Calculated properties

When KPt2Sn2 (P4/nmm, tetragonal) is calculated with r²SCAN+rVV10, the ΔH_f is -0.51 eV per atom.
When NaPZn (Pnma, orthorhombic) is calculated with DFT-r2SCAN, the ΔH_f is -0.53 eV per atom.
We ran DFT-r2SCAN on Mn3GeC (Pm-3m) and found that its maximum atomic magnetic moment μ_max is 3.00 μ_B, its J_s is 0.00 T, its Fermi-level spin polarization magnitude is 0.0 % and its energy gain of the FM state over the most stable alternative spin configuration is -57 meV per magnetic atom.
We ran PBEsol, quasi-harmonic to first order on Cu2P5Si3 (Imm2, orthorhombic) and found that its average linear thermal expansion coefficient at 300 K (PBEsol) is 4.4 ppm/°C, its mean linear CTE (300–1000 K, PBEsol) is 5.6 ppm/°C, its Grüneisen γ (PBEsol, 300 K) is 0.67 and its (∂P/∂T)_V at 300 K from PBEsol is 1.33 MPa/K.
When Ca2Pb (Pnma) is calculated with DFT-HSE06, the calculated smallest direct band-gap energy E_g,dir is 0.37 eV. Measurements on it find a band gap of 0.46 eV (PbCl2 type).
When silicon carbide (SiC) (P-6m2, hexagonal) (under biaxial strain of -1.5% in the (0001) plane, other dimensions fixed) is calculated with DFT (LDA), the ΔE vs. the undeformed cell is 14.50 meV/atom and the avg. in-plane stress (+ = tension) is -12.08 GPa.
When AuCdSr (Pnma, orthorhombic) is calculated with r²SCAN, for the best-conducting or the mean polarisation, the lowest plasmon energy for the electric field along the most conductive direction or averaged over directions is 7.67 eV.
We ran DFT-HSE06 on Li2SiS3 (Cmc21) and found that its calculated VBM–CBM gap is 4.13 eV.
We ran PBEsol+DMFT at 600 K with a fixed double counting, paramagnetic on NaO4V2 (C2/m, monoclinic) (double counting: fixed, kelvin: 600) and found that its DMFT spectral gap in the paramagnetic state is 0.0 eV, its mass enhancement m*/m from DFT+DMFT is 3.7, its electronic specific heat coefficient γ per formula unit from dynamical mean-field theory is 95.8 mJ/(mol K²), its maximum persistent local magnetic moment along one axis in the paramagnetic state (DMFT) is 1.3 μ_B and its largest instantaneous local magnetic moment along one axis from DMFT is 1.84 μ_B.
We ran DFT-r2SCAN on Cs13Fe2O5 (P321, trigonal) and found that its maximum atomic magnetic moment μ_max is 3.47 μ_B, its J_s is 0.00 T, its Fermi-level spin polarization magnitude is 0.0 % and its energy gain of the FM state over the most stable alternative spin configuration is -312 meV per magnetic atom.
When AlAs2Ga3Sb2 (P3m1, trigonal) is calculated with DFT (LDA), the unit cell dimension a is 4.119 Å and the lattice constant c is 13.57 Å.
We ran DFT-r2SCAN on CuInSi2As4 (I-4) and found that its m_e* is 0.18 m0.
When Pt4Ag4Cd (I4/mmm) is calculated with DFT-PBE, the ΔH_f is -0.03 eV per atom.
When BaLaRh (P-3m1, trigonal) is calculated with DFT-PBE, the ΔH_f is -0.32 eV per atom.
When the W-doped Fe Σ3(111) grain boundary is calculated with PBE, the GB segregation energy is -0.362 eV per solute, the embrittling potency is -0.496 eV per solute, the E_seg of the least bound solute is -0.362 eV and the GB excess volume is 0.813 Å.
When spinel magnesium orthosilicate (under uniaxial strain of +1.6% in the [001] direction) is calculated with PET-OMAD-S (machine-learned potential), the average volume per atom is 9.5 Å3/atom. In the lab, unstrained Mg2SiO4 (Fd-3m) shows a volume of 9.36 Å³/atom (diffraction).
We ran DFT-r2SCAN on Cl3Cs4F9Pb4 (P4mm, tetragonal) and found that its crystallographic density D_x is 5.10 g/cc, its E_hull (compound itself excluded from the hull) is 35 meV/atom and its cohesive energy is 3.76 eV per atom.
When 2H-tungsten ditelluride is calculated with DFT-HSE06, the calculated VBM–CBM gap is 1.27 eV. As measured, WTe2 (1T') has a band gap of 0.06 eV (monolayer, film, epitaxial, approximate, spin-orbit gap, STS and ARPES).
When Ge4SSeTe2 (Pm, monoclinic) ([100]–[010] shear strain: +1.12%) is calculated with rev-vdW-DF2, the mean NN distance is 2.625 Å, the shortest bond length from Ge to its first coordination sphere is 2.419 Å and the longest Ge–X distance (X = first-shell neighbor) is 2.783 Å.
When BaMn2O4 (Ama2, orthorhombic) is calculated with r²SCAN+U+rVV10, the net magnetization is 0.00 Bohr magnetons per atom.
When TaVMoO8 (Cm) (-1.5% biaxial strain in the (100) plane) is calculated with WC, the calculated VBM–CBM gap is 0.95 eV.
When Li2PbSiO4 (Pmn21) is calculated with DD-r²SCANH with spin-orbit coupling, the smallest vertical gap relative to the band gap E_g, both from DD-r2SCANH is 0.07 eV.
When BiF6Ni (R-3, rhombohedral) is calculated with r²SCAN+U, the maximum atomic magnetic moment μ_max is 1.65 μ_B, the J_s is 0.11 T, the Fermi-level spin polarization magnitude is 62 % and the energy gain of the FM state over the most stable alternative spin configuration is 25.2 meV per magnetic atom.
We ran PET-OMat-S (machine-learned potential) on N2VW (Imm2, orthorhombic) and found that its lowest zone-center optical phonon frequency (negative if imaginary) is 253.4 cm⁻¹.